DFT results

We ran PBE on TiC (titanium(IV) carbide) [No. 225] (on the lattice of ZrC) and found that its D(E) averaged from about 0.2 eV below to about 0.2 eV above EF is 0.184 states/eV per atom and its ⟨vF⟩ is 5.230 10⁵ m/s.
We ran HSE06@PBE on K₄ZnAs₂ [No. 166] (at 0.5 GPa) and found that its calculated band gap is 1.41 eV.
We ran HSE06 on BeCdSi₂As₄ [No. 82] and found that its calculated band gap is 1.79 eV.
When CoNi₃B₂ [No. 42] is calculated with r2SCAN, the largest atom-resolved magnetic moment is 1.38 Bohr magnetons, the net magnetization is 0.00 T, the unsigned degree of spin polarisation at EF is 0.0 % and the ferromagnetic stabilization energy relative to the lowest competing magnetic order is -28 meV per magnetic atom.
When Pb3SSeTe [P3m1] is calculated with PBE, the bulk modulus B0 is 45 GPa.
When LiAlVO₃ [No. 12] is calculated with r2SCAN, the density is 4.14 g cm⁻³, the formation energy with respect to competing phases is 59 meV per atom and the crystal binding energy relative to isolated atoms is 5.74 eV/atom.
When BeIn₂P₂S [No. 187] is calculated with r2SCAN (remark: doubtful), the hole effective mass (harmonic mean over directions) is 0.369 m_0.
In experiments on unstrained Ca3NSb (Pm-3m), the volume is 22.87 Å³/atom (diffraction). We ran LDA on Ca₃NSb [No. 221] (-1.6% uniaxial strain along [001]) and found that its volume is 21.2 Å^3/atom.
When ScAl₂ [No. 227] (on the lattice of YAl2) is calculated with PBE, the mean nearest-neighbour (NN) spacing is 2.944 Å and the average distance from the Sc site to its 16 nearest neighbors is 3.301 Å.
We ran r2SCAN+D4 on Ti(SCN)₂Cl₂ [No. 2] and found that its volume is 21.9 Å^3/atom.
When tetragonal lead(II) titanate [No. 99] (-0.8% biaxial strain in the (001) plane) is calculated with HSE06, the calculated band gap is 2.96 eV.
When KTcAs [No. 129] is calculated with r2SCAN+rVV10 (remark: the magnetic order is undecided), the largest atom-resolved magnetic moment is 0.72 Bohr magnetons, the net magnetization is 0.00 T, the unsigned degree of spin polarisation at EF is 0.0 % and the ferromagnetic stabilization energy relative to the lowest competing magnetic order is -1 meV per magnetic atom.
We ran r2SCAN on NiMnS₂ [No. 166] and found that its volume is 16.2 Å^3/atom.
As measured, TeO2 (P41212) has a static permittivity of 23.4 (single crystal, 298 K). When TeO₂ (tellurium(IV) oxide) [No. 14] is calculated with r2SCAN+rVV10, the static dielectric constant ε0 is 10.4.
We ran HSE06 on AlIrS [No. 198] and found that its calculated band gap is 0.00 eV.
When BiNiO(BO₃) [No. 62] is calculated with r2SCAN+U (remark: the magnetic order is undecided), the net magnetization is 0.00 μB per atom.
In experiments on Nb0.75V0.25 (alloy, Im-3m), the Debye temperature is 278 K (calorimetric). We ran PET-OMAD-S (machine-learned potential) on Nb₃V [No. 225] and found that its speed of sound (shear waves, polycrystal) is 1.457 km s⁻¹ and its elastic-constant Debye temperature TD is 194.2 K.
When Mn3Cu3SiP2 [P-62m] is calculated with r2SCAN, the density is 6.20 g cm⁻³, the crystal binding energy relative to isolated atoms is 3.96 eV/atom and the density of states at the Fermi energy is 0.267 per eV per atom.
We ran r2SCAN on Zr₆AuBi [No. 200] and found that its net magnetization is 0.00 μB per atom.
Measurements on Mg(OH)2 (P-3m1) find a bulk modulus of 41.5 GPa (brucite, 298 K). When brucite MDH is calculated with r2SCAN, the bulk modulus B0 is 54 GPa.
When CsAl₂F₆ [No. 166] is calculated with HSE06, the calculated minimum direct energy gap is 5.10 eV.
When BaCuScTe₃ [No. 63] is calculated with HSE06+D3, the volume is 27.4 Å^3/atom.
When Rb₄Ta₃SbO₁₂ [No. 160] is calculated with HSE06, the net magnetization is 0.00 μB per atom.
When SrTeO₃ (strontium tellurite) [No. 1] is calculated with DD-r2SCANH with spin-orbit coupling, the calculated band gap is 6.26 eV.
When Ru₄GeSi₃ [No. 146] is calculated with PBEsol, the elastic tensor component C33 is 398.0 GPa, the elastic tensor component C44 is 95.04 GPa, the Poisson's ratio νH in the Hill approximation is 0.297, the aggregate compressional wave velocity VP is 6.384 km s⁻¹, the speed of sound (shear waves, polycrystal) is 3.430 km s⁻¹ and the elastic-constant Debye temperature TD is 482.4 K.
When K₂COS₂·2H₂O [No. 1] is calculated with r2SCAN, the density is 1.79 g cm⁻³, the formation energy with respect to competing phases is 56 meV per atom and the crystal binding energy relative to isolated atoms is 3.82 eV/atom.
We ran r2SCAN on hexagonal close-packed titanium (+0.8% biaxial strain in the (0001) plane) and found that its basal-plane resistivity scaling figure of merit (ρ0λ) is 12.79 10⁻¹⁶ Ω m², its ρλ product along [001] is 10.74 10⁻¹⁶ Ω m², its strain energy per atom is 1.503 meV per atom and its avg. in-plane stress (+ = tension) is 1.724 GPa.
When SrCaZnBiAs [No. 156] is calculated with HSE06, the net magnetization is 0.00 μB per atom.
We ran r2SCAN on Rb2TiF6 [P-3m1] and found that its enthalpy of formation is -3.54 eV/atom.
We ran r2SCAN on Ca₂Cu₂Ga [No. 71] and found that its smallest principal plasma frequency ħω_p is 2.70 eV, its solar-weighted absorptance of a planar surface is 32 %, its localised surface plasmon Q factor (−ε1/ε2) for 532 nm light is 0.90, its 532 nm reflectivity is 65 %, its visible light transmission (VLT) at 10 nm film thickness is 39 % and its polarization-dependent reflectance difference (532 nm) is 24 points.
We ran HSE06 on CdSO₄ (anhydrous cadmium sulfate) [No. 148] and found that its calculated minimum direct energy gap is 4.56 eV.
We ran GLLB-SC on ScAlN₂ [No. 123] (-1.5% uniaxial strain along [110]) and found that its hole effective mass (harmonic mean over directions) is 0.409 m_0.